{"formula": "Ag(100)–WSSe monolayer (Se side down) interface", "xc": "r2SCAN+rVV10", "work per unit area to rigidly separate the interface [J/m2]": 0.653, "monolayer–substrate separation [Å]": 2.789, "contact work function [eV]": 4.343}
{"formula": "trigonal Co₂RuW₂Si₄", "sg": "P3m1, trigonal", "xc": "HSE", "mean atomic volume [Å3/atom]": 14.2}
{"formula": "monoclinic Mg₆Te₅Se", "sg": "C2/m, monoclinic", "case": "+2.4% shear strain between [001] and [010]", "xc": "r²SCAN", "remark": "doubtful", "electron effective mass [m0]": 0.24}
{"formula": "KBaVO4", "sg": "Pnma", "xc": "r²SCAN", "electron effective mass [m0]": 15.00}
{"formula": "monoclinic C₄H₆AgF₆N₂Sb", "sg": "P2₁/c, monoclinic", "xc": "r2SCAN+rVV10", "N-site Vzz [×10²¹ V/m²]": -4.64, "asymmetry parameter η of the N EFG tensor": 0.03, "absolute value of eQV_zz/h at the nitrogen nucleus [MHz]": 2.29, "highest N NQR frequency [MHz]": 1.74}
{"formula": "Cs3Mn2Cl2F5", "sg": "I4/mmm", "xc": "r2SCAN+U", "convex hull distance ΔE_hull [meV/atom]": 54, "ρ [g cm⁻³]": 4.35}
{"formula": "tetragonal perovskite SnTiO₃", "sg": "P4mm, tetragonal", "xc": "HSE", "ΔHf [eV per atom]": -2.33}
{"formula": "tetragonal Np₂CuLiO₂Te₂", "sg": "P4̄m2, tetragonal", "xc": "r²SCAN", "computed min. direct gap [eV]": 1.42, "computed band gap with SOC [eV]": 1.28}
{"formula": "orthorhombic Zn₃Y", "sg": "Pnma, orthorhombic", "xc": "r²SCAN", "unscreened free-electron (Drude) plasma energy [eV]": 3.78, "lowest bare plasma energy over all polarisations [eV]": 3.21, "lowest-energy plasmon [eV]": 13.34, "plasmonic quality factor −ε1/ε2 at 633 nm": 0.08, "solar absorptance at zero transmittance [%]": 40, "daylight transmission at 10 nm thickness [%]": 23}
{"formula": "orthorhombic Rh₃ScO₆", "sg": "Cmmm, orthorhombic", "xc": "r²SCAN", "mean atomic volume [Å3/atom]": 11.1}
{"formula": "monoclinic Pu₂CaTl₃Te₆", "sg": "C2/m, monoclinic", "xc": "r2SCAN+rVV10", "electronic density of states at the Fermi level N(EF) [per eV per atom]": 0.35}
{"formula": "orthorhombic AgAuF₄ (silver tetrafluoroaurate)", "sg": "Fddd, orthorhombic", "xc": "r²SCAN", "hole–LO-phonon Fröhlich coupling αh": 10.6, "effective longitudinal optical phonon frequency [meV]": 21}
{"formula": "triclinic C₁₀H₁₄F₆N₂O₄V₂", "sg": "P1̄, triclinic", "xc": "r2SCAN+rVV10", "absolute value of eQV_zz/h at the vanadium nucleus [MHz]": 4.93, "highest V NQR frequency [MHz]": 1.04}
{"formula": "tetragonal Al₂CuAgSe₄", "sg": "I4̄2m, tetragonal", "xc": "r²SCAN", "maximum longitudinal piezoelectric coefficient e33* [C m⁻²]": 0.06, "maximum longitudinal piezoelectric strain coefficient [pC/N]": 0.9, "largest piezoelectric shear constant d [pC/N]": 2.4, "magnitude of the hydrostatic piezoelectric strain constant [pC/N]": 0.0, "effective g33 along the optimum direction [mV m/N]": 11.9, "(k_t²)_max [%]": 0.0}
{"formula": "HfTiZn", "sg": "P4/nmm", "xc": "r²SCAN", "unscreened free-electron (Drude) plasma energy [eV]": 3.78, "lowest bare plasma energy over all polarisations [eV]": 2.79, "lowest-energy plasmon [eV]": 16.02, "solar absorptance at zero transmittance [%]": 46, "daylight transmission at 10 nm thickness [%]": 20, "spectral extent of optical hyperbolicity [eV]": 0.00}
{"formula": "orthorhombic Au₄CaSi₂", "sg": "Cmmm, orthorhombic", "xc": "r²SCAN", "unscreened free-electron (Drude) plasma energy [eV]": 6.16, "lowest bare plasma energy over all polarisations [eV]": 5.78, "lowest-energy plasmon [eV]": 13.18, "plasmonic quality factor −ε1/ε2 at 633 nm": 0.32, "solar absorptance at zero transmittance [%]": 37, "daylight transmission at 10 nm thickness [%]": 34}
{"formula": "orthorhombic MoYB₄", "sg": "Pbam, orthorhombic", "xc": "r²SCAN", "mean atomic volume [Å3/atom]": 10.6, "experiment": "volume 10.51 Å³/atom (diffraction)"}
{"formula": "trigonal SnBr₂ (tin dibromide)", "sg": "P3̄m1, trigonal", "case": "sheet, 2 layers", "xc": "HSE", "computed minimum direct band gap [eV]": 3.084, "experiment": "bulk SnBr2 (Pnma): band gap 3.4 eV"}
{"formula": "rhombohedral ordered Sr₃.₅Ca₀.₅IrO₆", "sg": "R32, rhombohedral", "xc": "r²SCAN", "convex hull distance ΔE_hull [meV/atom]": 2, "cohesive energy (E_coh) [eV per atom]": 5.40, "ρ [g cm⁻³]": 6.38, "formation energy per atom including spin-orbit coupling [eV per atom]": -2.549}
{"formula": "Fe7Pt2Pd5", "sg": "P4/mmm", "case": "on the lattice of Fe7Pt2Ni5", "xc": "GGA-PBEsol", "magnetic moment [μB/atom]": 1.51}
{"formula": "Ba2(OH)2BrCl", "sg": "P3m1", "xc": "r²SCAN", "convex hull distance ΔE_hull [meV/atom]": 13, "cohesive energy (E_coh) [eV per atom]": 4.40, "ρ [g cm⁻³]": 3.84}
{"formula": "orthorhombic TlCa₇Li₂N₂", "sg": "Cmmm, orthorhombic", "xc": "r²SCAN", "spectral reflectance R(λ) at 450 nm [%]": 24, "spectral reflectance R(λ) at 550 nm [%]": 28, "spectral reflectance R(λ) at 633 nm [%]": 29, "spectral reflectance R(λ) at 650 nm [%]": 27}
{"formula": "tetragonal Cu₄Ti₃", "sg": "I4/mmm, tetragonal", "case": "+2.4% biaxial strain in the (001) plane", "xc": "GGA-PBEsol", "remark": "doubtful", "avg. in-plane stress (+ = tension) [GPa]": 5.410}
{"formula": "monoclinic C₁₄H₁₅BrN₂O₄", "sg": "P2₁, monoclinic", "xc": "r2SCAN+rVV10 shifted to the HSE06 gap", "optical absorption edge at 1 μm⁻¹ (direct transitions only) [eV]": 5.13, "computed absorption threshold measured from the band-gap energy [eV]": 0.13, "optical absorption edge at 10 μm⁻¹ (direct transitions only) [eV]": 5.17, "optical absorption coefficient for vertical transitions at a wavelength of 589 nm [per μm]": 0.00, "ideal solar cell efficiency for a 0.5 μm thick absorber with direct absorption only [%]": 0.0}
{"formula": "orthorhombic Ti₃Ge", "sg": "Cmcm, orthorhombic", "xc": "r²SCAN", "r.m.s. velocity on the Fermi surface [10⁵ m/s]": 2.11, "plasma frequency along the a axis [eV]": 1.84, "plasma frequency for light polarized along b [eV]": 1.65, "plasma energy along the c direction [eV]": 1.87}
{"formula": "Ti2Fe2GaC3", "sg": "P63/mmc", "case": "double counting: fixed, bands: pbesol, kelvin: 600", "xc": "PBEsol+DMFT at 600 K with a fixed double counting, paramagnetic", "DMFT bandgap Eg in the PM phase [eV]": 0.0, "DMFT mass enhancement": 1.28, "Sommerfeld coefficient γ per formula unit from DMFT [mJ/(mol K²)]": 11.2, "largest screened local moment along one axis from paramagnetic DMFT [μB]": 0.23, "maximum root-mean-square z component of the instantaneous local moment in DMFT [μB]": 1.70}
{"formula": "tetragonal Ga₆CuSr", "sg": "P4/mmm, tetragonal", "xc": "r²SCAN", "mean atomic volume [Å3/atom]": 18.9}
{"formula": "monoclinic Ge(SO₄)₂ (germanium(IV) sulfate)", "sg": "C2/c, monoclinic", "xc": "r2SCAN+rVV10", "computed direct band gap deformation potential ∂Eg,dir/∂ln V [eV]": 0.83, "bulk modulus −V(∂P/∂V) [GPa]": 12.3}
{"formula": "umbite-type K₂TiSi₃O₉·H₂O", "xc": "r²SCAN", "convex hull distance ΔE_hull [meV/atom]": 0.0, "cohesive energy (E_coh) [eV per atom]": 5.63, "ρ [g cm⁻³]": 2.70, "experiment": "density 2.701 g/cm³ (powder, calculated from X-ray cell, X-ray diffraction)"}
{"formula": "monoclinic Lu₂Si₂Se₇", "sg": "C2/m, monoclinic", "xc": "MACE-MPA-0 (machine-learned potential)", "ΔHf [eV per atom]": -0.87}
{"formula": "perovskite sodium magnesium hydride", "xc": "HSE", "computed E_gap [eV]": 4.53}
{"formula": "EuGa18B5ON23", "sg": "P1", "xc": "r²SCAN", "ΔHf [eV per atom]": -0.67}